Simulation summary

formula & symmetry & case & theory & remark & result & expt. \\
\hline
LuAl & Pm$\bar{3}$m & - & r2SCAN, harmonic, at constant volume & - & harmonic heat capacity at 298 K by r2SCAN 46.8 J/(mol K) & - \\
Pd$_{4}$AuZn$_{3}$ & P4/mmm & - & r²SCAN & - & energy above hull 5 meV/atom; cohesive energy 3.53 eV/atom; states at Fermi level 0.25 per eV per atom; unenhanced Sommerfeld coefficient 4.64 mJ/(mol K²); density 11.67 g/cm³; formation energy with spin-orbit coupling -0.499 eV/atom & - \\
Y4PtAsSe2 & P2/m & - & r²SCAN & - & energy above hull 60 meV/atom; cohesive energy 5.55 eV/atom; states at Fermi level 0.60 per eV per atom; unenhanced Sommerfeld coefficient 11.28 mJ/(mol K²); density 6.63 g/cm³; formation energy with spin-orbit coupling -1.787 eV/atom & - \\
Ru$_{2}$FeSn & Fm$\bar{3}$m & - & r²SCAN & - & energy above hull 0.0 meV/atom; cohesive energy 5.23 eV/atom; states at Fermi level 0.47 per eV per atom; unenhanced Sommerfeld coefficient 4.44 mJ/(mol K²); density 10.58 g/cm³; formation energy with spin-orbit coupling -0.101 eV/atom & - \\
Ba2NiPtO6 & Fm-3m & - & r2SCAN+U & - & energy above hull 64 meV/atom; states at Fermi level 0.37 per eV per atom; unenhanced Sommerfeld coefficient 8.7 mJ/(mol K²); density 7.90 g/cm³; formation energy with spin-orbit coupling -1.805 eV/atom & - \\
Co$_{2}$MnS$_{4}$ & Imma & - & r²SCAN & - & energy above hull 35 meV/atom; cohesive energy 4.15 eV/atom; states at Fermi level 0.27 per eV per atom; unenhanced Sommerfeld coefficient 4.55 mJ/(mol K²); density 4.47 g/cm³ & - \\
ScZrPd$_{14}$ & P4/mmm & - & r²SCAN & - & energy above hull 29 meV/atom; cohesive energy 4.64 eV/atom; states at Fermi level 0.85 per eV per atom; unenhanced Sommerfeld coefficient 32.2 mJ/(mol K²); density 10.94 g/cm³ & - \\
Cs$_{2}$NbVS$_{4}$ & P$\bar{6}$m2 & - & PBEsol+DMFT & - & electronic heat capacity coefficient γ 2.744 mJ/(mol K²) & - \\
K$_{2}$Sc$_{2}$Bi$_{2}$O & I4/mmm & - & r2SCAN+rVV10 & - & energy above hull 27 meV/atom; cohesive energy 4.04 eV/atom; states at Fermi level 0.03 per eV per atom; unenhanced Sommerfeld coefficient 0.42 mJ/(mol K²); density 5.38 g/cm³; formation energy with spin-orbit coupling -1.433 eV/atom & - \\
Y$_{2}$Co$_{5}$P$_{2}$ & P4/mmm & +3% biaxial strain in the (001) plane, other dimensions held & PBEsol+DMFT & - & electronic heat capacity coefficient γ 28.359 mJ/(mol K²) & - \\
Y$_{2}$S$_{3}$ & Pnma & - & r²SCAN & - & vibrational entropy (50 K) 10.0 J/(mol K); vibrational entropy (100 K) 40.5 J/(mol K); vibrational entropy (200 K) 101.0 J/(mol K); vibrational entropy (298 K) 144.5 J/(mol K); vibrational entropy (600 K) 228.0 J/(mol K); vibrational entropy (1000 K) 290.5 J/(mol K) & - \\
Ni$_{12}$PtGe$_{3}$ & P4/mmm & - & r²SCAN & - & energy above hull 34 meV/atom; cohesive energy 4.74 eV/atom; states at Fermi level 1.01 per eV per atom; unenhanced Sommerfeld coefficient 38.1 mJ/(mol K²); density 10.3 g/cm³; formation energy with spin-orbit coupling -0.173 eV/atom & - \\
V$_{3}$S$_{2}$ & I4/mmm & - & PBEsol+DMFT & - & electronic heat capacity coefficient γ 8.815 mJ/(mol K²) & - \\
W$_{4}$Mo$_{5}$ & I4/mmm & - & r²SCAN & - & energy above hull 10 meV/atom; cohesive energy 6.67 eV/atom; states at Fermi level 0.44 per eV per atom; unenhanced Sommerfeld coefficient 9.36 mJ/(mol K²); density 14.24 g/cm³; formation energy with spin-orbit coupling 0.011 eV/atom & - \\
La$_{2}$RuIr$_{3}$ & P6$_{3}$/mmc & (10$\bar{1}$0) surface plane, 4.7 Å film & PBEsol+DMFT & - & electronic heat capacity coefficient γ 13.416 mJ/(mol K²) & - \\
FeIr$_{2}$Zn & P4/mmm & - & PBEsol+DMFT & - & electronic heat capacity coefficient γ 29.640 mJ/(mol K²) & - \\
YBiPdSe$_{3}$ & Cmcm & - & r2SCAN+rVV10 & - & energy above hull 105 meV/atom; cohesive energy 4.29 eV/atom; states at Fermi level 0.04 per eV per atom; unenhanced Sommerfeld coefficient 0.60 mJ/(mol K²); density 7.27 g/cm³; formation energy with spin-orbit coupling -1.023 eV/atom & - \\
MgNi$_{3}$Si$_{6}$ & R$\bar{3}$m & - & r²SCAN & - & energy above hull 0.0 meV/atom; cohesive energy 4.72 eV/atom; states at Fermi level 0.21 per eV per atom; unenhanced Sommerfeld coefficient 5.0 mJ/(mol K²); density 4.33 g/cm³ & - \\
Ca$_{2}$Au$_{3}$Ga$_{6}$ & P$\bar{6}$2m & - & ab initio molecular dynamics (r2SCAN, at a learned potential's melting point) & - & heat of fusion by ab initio dynamics 161 kJ/mol; change of volume on melting 3.3 %; volume of the crystal at the calculated melting point, by ab initio dynamics 21.19 Å³ per atom; density of the melt at the calculated melting point, by ab initio dynamics 7.52 g/cm³; mean diffusion coefficient of the melt's atoms at the calculated melting point, by ab initio dynamics 0.9 10⁻⁵ cm²/s; density of states at the Fermi level of the melt at the calculated melting point, by ab initio dynamics 0.38 per eV and atom & - \\
YScSb$_{2}$ & R$\bar{3}$m & - & r2SCAN+rVV10 & - & energy above hull 9 meV/atom; cohesive energy 4.80 eV/atom; states at Fermi level 0.13 per eV per atom; unenhanced Sommerfeld coefficient 1.24 mJ/(mol K²); density 5.74 g/cm³; formation energy with spin-orbit coupling -1.260 eV/atom & - \\
Pd3VSe4 & P-43m & - & r2SCAN+rVV10 & - & energy above hull 149 meV/atom; cohesive energy 4.06 eV/atom; states at Fermi level 0.96 per eV per atom; unenhanced Sommerfeld coefficient 18.00 mJ/(mol K²); density 5.90 g/cm³ & - \\
HfCo$_{2}$B$_{2}$ & I4/mmm & - & PBEsol+DMFT & - & electronic heat capacity coefficient γ 4.620 mJ/(mol K²) & - \\
Sc$_{3}$RhB$_{2}$ & Pmmm & - & PET-OMat, harmonic, at constant volume, on a structure that the potential relaxed and DFT didn't & - & harmonic heat capacity at 298 K by a learned potential 120.0 J/(mol K) & - \\
VRh & Cmmm & - & r²SCAN & - & energy above hull 19 meV/atom; cohesive energy 5.48 eV/atom; states at Fermi level 0.50 per eV per atom; unenhanced Sommerfeld coefficient 2.36 mJ/(mol K²); density 9.41 g/cm³ & - \\
Cr$_{2}$Ga & I4/mmm & - & r²SCAN & - & energy above hull 13 meV/atom; cohesive energy 3.35 eV/atom; states at Fermi level 0.23 per eV per atom; unenhanced Sommerfeld coefficient 1.62 mJ/(mol K²); density 7.09 g/cm³ & - \\
MnGa$_{4}$ & Im$\bar{3}$m & - & PBEsol+DMFT & not the ground state & electronic heat capacity coefficient γ 18.960 mJ/(mol K²) & Sommerfeld coefficient = 9.15 mJ/(mol K²) (at low temperatures, by relaxation calorimetry, on several crystals glued together) \\
LaRhP & P63/mmc & (11-20) surface, 4.1 Å film & PBEsol+DMFT & - & electronic heat capacity coefficient γ 12.216 mJ/(mol K²) & - \\
ordered Ba$_{0.5}$Ca$_{0.5}$MgSi & P$\bar{3}$m1 & - & r²SCAN & - & isochoric heat capacity (50 K) 21.0 J/(mol K); isochoric heat capacity (100 K) 44.7 J/(mol K); isochoric heat capacity (200 K) 63.9 J/(mol K); isochoric heat capacity (298 K) 69.6 J/(mol K); isochoric heat capacity (600 K) 73.5 J/(mol K); isochoric heat capacity (1000 K) 74.4 J/(mol K) & - \\
BiAs$_{3}$Se$_{6}$ & P2$_{1}$/m & - & r2SCAN+rVV10 & - & vibrational entropy (50 K) 74 J/(mol K); vibrational entropy (100 K) 179 J/(mol K); vibrational entropy (200 K) 326 J/(mol K); vibrational entropy (298 K) 421 J/(mol K); vibrational entropy (600 K) 592 J/(mol K); vibrational entropy (1000 K) 718 J/(mol K) & - \\
SrNiSe$_{3}$ & P6$_{3}$mc & - & PBEsol+DMFT & - & electronic heat capacity coefficient γ 10.800 mJ/(mol K²) & - \\
Hf$_{2}$ZrP$_{2}$ & P4/mbm & - & r²SCAN & - & energy above hull 87 meV/atom; cohesive energy 6.26 eV/atom; states at Fermi level 0.34 per eV per atom; unenhanced Sommerfeld coefficient 4.05 mJ/(mol K²); density 9.73 g/cm³; formation energy with spin-orbit coupling -1.220 eV/atom & - \\
Ti$_{3}$NbB$_{4}$ & Pm & - & r²SCAN & - & energy above hull 1 meV/atom; cohesive energy 6.54 eV/atom; states at Fermi level 0.42 per eV per atom; unenhanced Sommerfeld coefficient 8.00 mJ/(mol K²); density 5.37 g/cm³ & - \\